Ca2Y4Sb3N2 (I4/mmm)
functional: r²SCAN+rVV10
ε″ (interband, 3 eV): 8.1
ε″ (interband, 5 eV): 9.8

Ti5VPt2 (P-4m2)
functional: r2SCAN meta-GGA
electric field gradient Vzz at V: 2.61 ×10²¹ V/m²
electric field gradient asymmetry η at the vanadium nucleus: 0.00
V quadrupolar coupling constant CQ (absolute value): 3.28 MHz
highest V NQR frequency: 0.704 MHz

VAs (Cmcm)
functional: r2SCAN meta-GGA
second-order elastic constant C44: 137 GPa
second-order elastic constant C55: 132 GPa
second-order elastic constant C66: 59.1 GPa

Nd3Pt2In3 (P-62m)
functional: DFT (PBEsol)
magnetization M: 1.3 μB/atom

Ni2Pt5Zn (Pbam)
functional: r2SCAN meta-GGA
product of resistivity and electron mean free path along the least favourable axis: 15.2 ×10⁻¹⁶ Ω m²
charge-current spin polarization Pj: 32 %

Tb₃CuSnS₇ (P6₃, #173), Mg on the Tb site (Mg_{Tb}), growth conditions most conducive to defect formation
functional: r²SCAN with HSE06 band edges
remark: further charges may be stable
midgap formation energy: 1.15 eV

Sc₂CuSi₃ (P6/mmm, #191)
functional: r2SCAN meta-GGA
volumetric mass density: 3.99 g/cm³
energy relative to the most stable decomposition products: 31 meV/atom
cohesive energy of the solid: 4.95 eV per atom
electronic DOS g(EF): 0.35 per eV per atom

ZrTaO₄ (P2₁/c, #14)
functional: r2SCAN meta-GGA
second-order elastic constant C46: -57.7 GPa

zinc-blende InP (F-43m), Be on In's site next to C on P's site
functional: HSE06 hybrid DFT
metastable double donor level (2+/+) above Ev: 0.31 eV
metastable double donor level (2+/+) below Ec: 1.04 eV
metastable donor level (+/0) above Ev: 0.35 eV
metastable donor level (+/0) below Ec: 1.00 eV
metastable acceptor level (0/−) above Ev: 0.03 eV
metastable acceptor level (0/−) below Ec: 1.32 eV

ordered Sn₀.₅Ge₀.₅O₂ (Cmmm, #65)
functional: HSE06 hybrid DFT
average volume per atom: 11 Å³/atom

K₂LiPuCl₆ (P2₁/c, #14)
functional: r²SCAN+rVV10
m(Pu): 4.70 Bohr magnetons

ZnBe₃Mo₄N₈ (R3m, #160)
functional: DFT (PBEsol)
enthalpy of formation: -0.8 eV per atom

Fe2HfSnO6 (P1)
functional: r²SCAN+U
bulk modulus: 187 GPa

FeCoPd4 (P4/mmm)
functional: r2SCAN meta-GGA
electric field gradient Vzz at Fe: 2.73 ×10²¹ V/m²
electric field gradient asymmetry η at the iron nucleus: 0.00
electric field gradient Vzz at Co: -4.76 ×10²¹ V/m²
electric field gradient asymmetry η at the cobalt nucleus: 0.00
Co quadrupolar coupling constant CQ (absolute value): 48.4 MHz
highest Co NQR frequency: 10.4 MHz

LuAu₂ (I4/mmm, #139)
functional: r2SCAN meta-GGA
CIELAB lightness L*: 80
redness (a*): -8
b*: 15
metric chroma C*ab: 17

L10 PtZn
functional: r2SCAN meta-GGA
real part of the relative permittivity at 633 nm: -6.0
ε″(633 nm): 13

CrCo₂Ni (P4/mmm, #123)
functional: r2SCAN meta-GGA
product of resistivity and electron mean free path along the least favourable axis: 10.0 ×10⁻¹⁶ Ω m²
charge-current spin polarization Pj: 55 %

Ir₃Se₂Te₄(110) slab (C2/m, #12), film 15.4 angstroms in thickness
functional: N12
calculated band gap Eg: 0.0 eV

chalcopyrite cadmium germanium arsenide (I-42d, #122)
functional: PBEsol+U
calculated occupied-unoccupied gap: 0.022 eV

Y₂Ru₆Al₃B (P-6m2, #187)
functional: HSE06 hybrid DFT
remark: doubtful: it relaxed to a cell whose proportions differ from the given one's by over 8%
calculated band gap Eg: 0.0 eV

Ca2CuScO3Se (P4/nmm)
functional: r²SCAN+SOC
spin-splitting energy ΔE (VB): 0.00 meV
valence-band spin-splitting strength αv: 0.00 eV Å
magnitude of the conduction-band spin splitting: 0.00 meV
SOC-induced spin-splitting parameter α (conduction band): 0.00 eV Å

TiNbO2 (R-3m)
functional: r²SCAN, with independent particles
imaginary part of the film's refractive index at 193 nm: 1.64
refractive index n of the film at 193 nm: 1.63
film thickness required to reach an optical density of 3 at 193 nm: 66 nm

1T-titanium diselenide (P-3m1, #164), uniaxially strained by +0.75% along [1-100]
functional: HSE06+D3(BJ)
DOS near EF (about ±0.2 eV): 0.075 states/eV per atom

Rb₂CuNiO₄ (Fdd2, #43)
functional: r²SCAN+U
calculated band gap Eg: 1.3 eV

GaAs(100) with a PtAl₂ overlayer
functional: r2SCAN meta-GGA
specific interfacial energy: 1.00 J m-2

chalcopyrite silver aluminum sulfide
functional: DFT (PBEsol)
calculated minimum vertical gap between the valence and conduction bands: 1.82 eV
measured: band gap 3.13 eV (single crystal, room-temperature gap)

Hf₂P₃ (Cmcm, #63)
functional: DFT (PBEsol)
average volume per atom: 17 Å³/atom

LaAgOS (lanthanum silver oxysulfide) (Cmme, #67)
functional: DFT (PBEsol)
remark: without LO-TO splitting
ω_max(Γ): 460 cm-1

ordered Cs₀.₅Rb₂K₀.₅Sb (P-6m2, #187)
functional: r²SCAN+rVV10
enthalpy of formation: -0.5 eV per atom

Rb₂PtNpO₆ (I4/mmm, #139)
functional: r2SCAN meta-GGA
m(Pt): 0.46 Bohr magnetons
m(Np): -0.41 Bohr magnetons

Ag₂LaPtGa (I4mm, #107)
functional: r2SCAN meta-GGA
resistivity ρ at 300 K: 23 μΩ cm

V6MoMn (P4/mmm)
functional: r2SCAN meta-GGA
volume dependence of the magnetic moment, ∂ln m/∂ln V: 7.72
bulk modulus B: 148 GPa